{"compound": "copper gallium molybdenum oxide (CuGaMo2O8)", "space_group": "C2/c", "method": "r²SCAN", "energy above the convex hull [meV/atom]": 0.0, "cohesive energy (E_coh) [eV per atom]": 5.28, "density [g/cm3]": 5.92}
{"compound": "C4H12N2O9SU", "space_group": "C2/m", "method": "r2SCAN+rVV10", "energy above the convex hull [meV/atom]": 292, "cohesive energy (E_coh) [eV per atom]": 4.43, "density [g/cm3]": 2.84, "formation energy with SOC [eV per atom]": -0.872}
{"compound": "C10H15Cl2N3Zn", "space_group": "P-1", "method": "r2SCAN+rVV10", "energy above the convex hull [meV/atom]": 159, "cohesive energy (E_coh) [eV per atom]": 4.45, "density [g/cm3]": 1.70}
{"compound": "potassium sodium cerium chloride (KNa2CeCl8)", "space_group": "P2/m", "method": "r2SCAN+rVV10", "energy above the convex hull [meV/atom]": 80, "cohesive energy (E_coh) [eV per atom]": 3.51, "density [g/cm3]": 2.47}
{"compound": "strontium oxyorthosilicate (Sr3SiO5)", "space_group": "I4/mcm", "method": "r²SCAN", "energy above the convex hull [meV/atom]": 11, "cohesive energy (E_coh) [eV per atom]": 5.91, "density [g/cm3]": 4.83}
{"compound": "KPH4", "space_group": "Cmcm", "method": "r²SCAN", "energy above the convex hull [meV/atom]": 30, "cohesive energy (E_coh) [eV per atom]": 2.47, "density [g/cm3]": 1.20}
{"compound": "C7H2Br2FN", "space_group": "P21/c", "method": "r2SCAN+rVV10", "energy above the convex hull [meV/atom]": 340, "cohesive energy (E_coh) [eV per atom]": 5.18, "density [g/cm3]": 2.48}
{"compound": "FrRb2At3", "space_group": "P-3m1", "method": "r2SCAN+rVV10", "energy above the convex hull [meV/atom]": 23, "density [g/cm3]": 5.10, "formation energy with SOC [eV per atom]": -1.400}
{"compound": "CH3NdO7S", "space_group": "P4_1", "method": "r2SCAN+rVV10", "remark": "4f levels left out", "energy above the convex hull [meV/atom]": 34, "density [g/cm3]": 3.68}
{"compound": "C24H36N2O6S2", "space_group": "P-1", "method": "r2SCAN+rVV10", "energy above the convex hull [meV/atom]": 113, "cohesive energy (E_coh) [eV per atom]": 4.61, "density [g/cm3]": 1.40}
{"compound": "CaBiS2F", "space_group": "P4/nmm", "method": "r2SCAN+rVV10", "energy above the convex hull [meV/atom]": 26, "cohesive energy (E_coh) [eV per atom]": 4.35, "density [g/cm3]": 5.20, "formation energy with SOC [eV per atom]": -1.928}
{"compound": "zincospiroffite (Zn2Te3O8)", "method": "r²SCAN", "energy above the convex hull [meV/atom]": 0.0, "cohesive energy (E_coh) [eV per atom]": 3.78, "density [g/cm3]": 5.54, "formation energy with SOC [eV per atom]": -1.267, "expt.": "formation enthalpy = -1722 kJ/mol (powder, 298.15 K, acid-solution calorimetry in 5 N HCl)"}
{"compound": "rubidium thallium ruthenium oxide (Rb3TlRu2O8)", "space_group": "P-3m1", "method": "r²SCAN", "energy above the convex hull [meV/atom]": 30, "cohesive energy (E_coh) [eV per atom]": 4.15, "density [g/cm3]": 4.72, "formation energy with SOC [eV per atom]": -1.309}
{"compound": "calcium diiodide (CaI2)", "space_group": "P-3m1", "method": "r2SCAN+rVV10", "energy above the convex hull [meV/atom]": 0.0, "cohesive energy (E_coh) [eV per atom]": 3.56, "density [g/cm3]": 4.05, "formation energy with SOC [eV per atom]": -1.830, "expt.": "cohesive energy = 3.18 eV per atom (heats of formation), density = 4 g/cm³ (hexagonal), formation enthalpy = -535 kJ/mol (298 K)"}
{"compound": "caesium bismuth bromide (Cs3Bi2Br9)", "space_group": "P-3m1", "method": "r2SCAN+rVV10", "energy above the convex hull [meV/atom]": 0.0, "cohesive energy (E_coh) [eV per atom]": 2.91, "density [g/cm3]": 4.82, "formation energy with SOC [eV per atom]": -1.372, "expt.": "density = 4.65 g/cm³"}
{"compound": "WO3", "space_group": "Pm", "method": "r²SCAN", "energy above the convex hull [meV/atom]": 59, "cohesive energy (E_coh) [eV per atom]": 6.38, "density [g/cm3]": 6.09, "formation energy with SOC [eV per atom]": -2.240, "expt.": "WO3 (P21/c): cohesive energy = 2439.8 kJ/mol (enthalpy of atomisation at 298.15 K); WO3 (monoclinic, P21/c): density = 7.2 g/cm³; WO3 (α): formation enthalpy = -842.9 kJ/mol, or -2.184 eV/atom (298 K)"}